Task: estimate the r2SCAN with HSE06 band edges result for a P-on-Si substitution in hexagonal tungsten silicide (at the defect's most favorable μ limit) (remark: further charges may be stable).
Answer: formation energy in the +1 charge state with the Fermi level at the valence band maximum 1.25 eV and formation energy in the 0 charge state with the Fermi level at the valence band maximum 1.68 eV

Task: estimate the GLLB-SC result for zinc carbodiimide [R3̄m, #166].
Answer: calculated minimum vertical band gap 4.807 eV

Q: What does r2SCAN meta-GGA give for Pt1 Y6 Zn5 [Cmmm, #65]?
A: The CIELAB lightness L* is 75, the a* value is -1, the b* coordinate in CIELAB colour space is 3 and the C*_ab is 3.

Task: estimate the DD-RSH-CAM result for a N-on-S substitution in ordered Mg₀.₄Zn₀.₆Se₀.₂S₀.₈ [I4̄m2, #119] (Wyckoff 4f, x = 0, y = 0.5, z = 0.64).
Answer: acceptor ionization energy (0/-) 1.18 eV and E_c − ε(0/-) 3.07 eV

Q: What does EAM (force field) give for Au7 Cu1 [Fmmm, #69]?
A: The Voigt–Reuss–Hill shear modulus is 31.73 GPa, the polycrystalline Young's modulus (Hill) is 89.48 GPa, the Poisson's ratio (Hill) is 0.410, the longitudinal sound speed in the polycrystalline material is 3.369 km s⁻¹, the polycrystalline transverse sound velocity is 1.317 km s⁻¹ and the Debye temperature Θ_D from the average sound velocity is 175.1 K.

Task: estimate the rev-vdW-DF2 result for 3R-tungsten(IV) sulfide (ε_biax = -2.4% in the (0001) plane).
Answer: lattice parameter a 3.098 Å, c-axis lattice parameter 18.80 Å, D_calc 7.905 g/cm^3, average distance from each atom to its closest neighbor 2.403 Å, minimum first-shell coordination distance d_min of W 2.402 Å and first-shell W bond distance (max.) 2.403 Å
When unstrained WS2 (3R, R3m) is measured, a = 3.16, c = 18.45 Å and the density is 7.73 g/cm³.

Task: estimate the r2SCAN+rVV10 result for fcc Au(100) deposited on CaFe2O4-type SrIn₂O₄(100) (remark: this method failed a lab check: work of separation).
Answer: ideal work of separation (W_sep) 1.52 J m-2

Task: estimate the r2SCAN meta-GGA result for Cu3TiTe2S2 [Cmm2].
Answer: ρλ figure of merit along the worst transport axis 106 ×10⁻¹⁶ Ω m²

Q: What does HSE06 hybrid DFT give for GaAlAsP [R3m] (temperature: 300)?
A: The lattice thermal conductivity (LTC) along the highest-LTC direction, HSE06-BTE, 300 K is 53.05 W/(m K), the HSE06-BTE average κ_lat at room temperature with no isotope scattering is 52.38 W/(m K), the 4-phonon scattering normalised by total scattering for heat-transporting modes at room temperature (phonon Boltzmann equation, HSE06 hybrid DFT) is 8.2 %, the cutoff MFP giving half of the total lattice thermal conductivity at room temperature by the BTE with the HSE06 hybrid functional is 290.2 nm, the HSE06 lattice thermal conductivity in the a direction at room temperature from the phonon BTE is 53.05 W/(m K) and the lattice thermal conductivity along the b axis at room temperature from the Boltzmann transport equation with HSE06 is 53.05 W/(m K).

Q: What does r2SCAN+rVV10 give for KLi2AcBi2 [P-3m1]?
A: The 3p orbital population per K atom (occupied states) is 6.0, the band center ε_3p − E_VBM of occupied K states is -14.60 eV, the 6d orbital population per Ac atom (occupied states) is 2.0, the 5f orbital population per Ac atom (occupied states) is 0.4, the band center ε_5f − E_VBM of occupied Ac states is -2.01 eV and the 6s orbital population per Bi atom (occupied states) is 1.6.

Q: What does HSE06 hybrid DFT give for B3 Gd2 Na3 O9 [Amm2, #38]?
A: The calculated E_g^dir is 5.54 eV.

Task: estimate the r2SCAN meta-GGA result for Sr2CdZn4Sn3 [P-4m2].
Answer: Sr 4d PDOS at E_F (states/eV/Sr atom) 0.33, Cd 4d PDOS at E_F (states/eV/Cd atom) 0.009, Zn 3d PDOS at E_F (states/eV/Zn atom) 0.009, Sn 5s PDOS at E_F (states/eV/Sn atom) 0.025 and Sn 5p PDOS at E_F (states/eV/Sn atom) 0.39

Task: estimate the r2SCAN shifted to the HSE06 gap result for O6 Ra3 Rh1 [C2/m, #12].
Answer: long-wavelength index of refraction 2.57, ion-clamped dielectric constant 6.61, real refractive index (589 nm) 3.61, birefringence in the long-wavelength limit 0.103, birefringence Δn at 589 nm 0.637 and energy at which direct absorption first reaches 1 per micrometre 1.69 eV

Task: estimate the r2SCAN meta-GGA result for Mo3 Rh6 V1 [P2₁/m, #11].
Answer: average Bader charge of V 1.07 e, average Bader charge of Mo 0.77 e and average Bader charge of Rh -0.56 e

Q: What does Boltzmann equation in r2SCAN give for F6 Ni1 Ti1 [R3̄, #148] (remark: without scattering by spins)?
A: The lattice thermal conductivity anisotropy κ_max/κ_min at room temperature (r2SCAN) is 1.45, the lattice thermal conductivity along the least conductive direction at room temperature (r2SCAN) is 5.35 W/(m K) and the average lattice thermal conductivity at room temperature from the Boltzmann transport equation with r2SCAN is 6.15 W/(m K).

Q: What does HSE06 hybrid DFT give for a Gd-on-Hf substitution in a-HfSiO (atomic ratio Hf:Si:O = 16.7:16.7:66.7) (remark: this method missed its lab check; a learned potential made the glass; only 3 of 6 sites gave a value)?
A: The standard deviation of the site distribution of vertical levels for the -1 to 0 transition, referenced to the valence band top is 0.09 eV.

Task: estimate the HSE06 hybrid DFT result for Ta on Th's site in ThCl4 [I41/amd].
Answer: ε(+/0) − E_v 2.54 eV, donor ionization energy (+/0) 2.78 eV, acceptor ionization energy (0/-) 3.61 eV and E_c − ε(0/-) 1.70 eV

Task: estimate the r2SCAN+rVV10 with HSE06 band edges result for a N-on-Se substitution in ordered ZnTe₀.₂₅Se₀.₇₅ [R3m, #160] (Wyckoff 3a (0, 0, 0.06), at the chemical potential limit that most favors the defect).
Answer: formation energy in the 0 charge state with the Fermi level at the valence band maximum 2.01 eV and formation energy in the -1 charge state with the Fermi level at the valence band maximum 2.09 eV

Q: What does RPA@r2SCAN give for ordered PbS₀.₅Te₀.₅ [P4/mmm, #123]?
A: The heat of formation is -0.48 eV per atom.

Task: estimate the PET-MAD-S 1.6 (machine-learned potential) result for CaIn2Bi [P4/mmm].
Answer: heat of formation -0.45 eV per atom

Task: estimate the SCAN result for inverse Heusler Fe₂CoSi (ε_biax = -0.75% in the (001) plane).
Answer: magnetic moment per atom 1.25 μB/atom
Experimentally, unstrained Fe2CoSi (F-43m) has a saturation moment per atom of 1.3 μB (polycrystal, 1.8 K, SQUID magnetometry).

Task: estimate the r2SCAN meta-GGA result for Ba1 Ni9 P5 [P6₃/mmc, #194].
Answer: unscreened free-carrier plasma energy ħω_p 2.35 eV, solar absorptance α_s (opaque) 48 %, visible light transmission (VLT) through a 10 nm film 27 % and ⟨ε_2^inter⟩ (800–2500 nm) 26

Task: estimate the r2SCAN meta-GGA result for In3 Mg1 Sn1 [P2₁/c, #14].
Answer: density of states at the Fermi level 0.40 per eV per atom

Task: estimate the r2SCAN meta-GGA result for Ga1 N1 O1 Zn1 [Pca2₁, #29].
Answer: elastic stiffness C11 282 GPa, elastic stiffness C12 128 GPa, elastic stiffness C13 101 GPa, elastic stiffness C22 275 GPa, elastic stiffness C23 103 GPa and elastic stiffness C33 312 GPa